Mg2HgCdSe4 (space group I-42m, #121) by HSE06 hybrid DFT => computed direct gap Eg^dir 1.98 eV
Mg7Cd3Zn2As8 (space group Pmm2, #25) by r2SCANh => computed direct gap Eg^dir 1.33 eV, volumetric mass density 4.36 g cm⁻³, formation energy ΔEcp relative to the most competing phases 24 meV/atom
Ca3In2Br8 (space group C2/m, #12) by r2SCAN+rVV10 => computed direct gap Eg^dir 3.80 eV
Rb2NaAsBr6 (space group P2_1/c, #14) by r2SCAN+rVV10 => computed direct gap Eg^dir 3.14 eV
ZrAuGa (space group F-43m, #216) by HSEsol => computed direct gap Eg^dir 1.02 eV, volumetric mass density 9.94 g cm⁻³, formation energy ΔEcp relative to the most competing phases 71 meV/atom
RbSbTeO6 (space group Imma, #74) by HSE06 hybrid DFT => computed direct gap Eg^dir 3.16 eV
C14H8Br6 (space group P-1, #2) by HSE06 hybrid DFT => computed direct gap Eg^dir 3.26 eV, computed electronic band gap Eg with SOC included 3.20 eV
BaInIrO6 (space group P312, #149) by HSE06 hybrid DFT => computed direct gap Eg^dir 0.94 eV
C20H18F8I2N4O2 (space group P-1) by r2SCAN+rVV10 => computed direct gap Eg^dir 3.74 eV, computed electronic band gap Eg with SOC included 3.72 eV
BaLaMgAsO6 (space group P4_2/mmc, #131) by HSE06 hybrid DFT => computed direct gap Eg^dir 4.62 eV, computed electronic band gap Eg with SOC included 4.61 eV
Bi2Se3 (space group P2_1/m, #11) by r2SCAN+rVV10 => computed direct gap Eg^dir 1.02 eV, computed electronic band gap Eg with SOC included 0.45 eV; vs expt.: Bi2Se3 (R-3m): optical gap = 0.29 eV (295 K, onset of interband absorption in infrared transmittance); Bi2Se3 (tetradymite, R-3m): band gap = 0.27 eV (298 K)
Sr(ClO3)2 (space group Fdd2, #43) by HSE06 hybrid DFT => computed direct gap Eg^dir 7.25 eV, computed electronic band gap Eg with SOC included 7.10 eV
Pt2HfO6 (space group P-31m, #162) by HSE06 hybrid DFT => computed direct gap Eg^dir 3.42 eV, computed electronic band gap Eg with SOC included 3.16 eV, computed direct band gap with SOC 3.16 eV
Pb10O4(BO3)3I3 (space group Cc, #9) by HSE06 hybrid DFT => computed direct gap Eg^dir 3.37 eV, computed electronic band gap Eg with SOC included 2.98 eV, computed direct band gap with SOC 3.09 eV
HfVO4F (space group C2/m) by HSE06 hybrid DFT => computed direct gap Eg^dir 4.47 eV, computed electronic band gap Eg with SOC included 4.29 eV, computed direct band gap with SOC 4.47 eV
CoS (space group P6_3/m, #176) by HSE06 hybrid DFT => computed direct gap Eg^dir 1.55 eV
CsKLi4Sb2 (space group Pmm2, #25) by r2SCAN+rVV10 => computed direct gap Eg^dir 1.14 eV, computed electronic band gap Eg with SOC included 1.10 eV
Zn3WN4 (space group Pmn21) by HSE06 hybrid DFT => computed direct gap Eg^dir 4.08 eV
BaCuScS3 (space group Cmcm, #63) by HSE06 hybrid DFT => computed direct gap Eg^dir 2.00 eV, computed electronic band gap Eg with SOC included 1.77 eV; vs expt.: band gap = 2.06 eV (powder, diffuse reflection spectroscopy)
Ba2MnInS5 (space group Cmc2_1, #36) by HSE06 hybrid DFT => computed direct gap Eg^dir 1.10 eV
Sr2Zn3O5 (space group Immm) by HSE06 hybrid DFT => computed direct gap Eg^dir 2.63 eV, computed electronic band gap Eg with SOC included 2.00 eV, volumetric mass density 5.78 g cm⁻³, formation energy ΔEcp relative to the most competing phases 95 meV/atom
Zn3Be11S13 (space group P1) by HSE06 hybrid DFT => computed direct gap Eg^dir 2.62 eV
Zr2At5Cl (space group Amm2, #38) by r2SCAN+rVV10 => computed direct gap Eg^dir 0.39 eV, computed electronic band gap Eg with SOC included 0.10 eV, computed direct band gap with SOC 0.37 eV
Yb2P2O7 (space group C2/m, #12) by HSE06 hybrid DFT => computed direct gap Eg^dir 2.37 eV, computed electronic band gap Eg with SOC included 1.74 eV, computed direct band gap with SOC 1.74 eV
BeGa2Te4 (space group I-4, #82) by r2SCANh => computed direct gap Eg^dir 2.03 eV, computed electronic band gap Eg with SOC included 1.45 eV, volumetric mass density 5.44 g cm⁻³, formation energy ΔEcp relative to the most competing phases -6 meV/atom
BiF4 (space group I4/mmm, #139) by HSE06 hybrid DFT => computed direct gap Eg^dir 2.80 eV, computed electronic band gap Eg with SOC included 2.35 eV, computed direct band gap with SOC 2.81 eV
AgZn2GaS4 (space group I-42m) by HSE06 hybrid DFT => computed direct gap Eg^dir 2.77 eV
LiGdS2 (space group R-3m, #166) by HSE06 hybrid DFT => computed direct gap Eg^dir 2.83 eV
Rb3AgS2 (space group R-3c, #167) by r2SCAN+rVV10 => computed direct gap Eg^dir 2.51 eV
CsMnIn2Cl5 (space group I4/mcm, #140) by HSE06 hybrid DFT => computed direct gap Eg^dir 3.34 eV
Rb2PdBrCl3 (space group Amm2, #38) by HSE06 hybrid DFT => computed direct gap Eg^dir 2.92 eV, computed electronic band gap Eg with SOC included 2.85 eV
InTa(PO4)2 (space group C2/m, #12) by HSE06 hybrid DFT => computed direct gap Eg^dir 3.66 eV, computed electronic band gap Eg with SOC included 3.54 eV, computed direct band gap with SOC 3.61 eV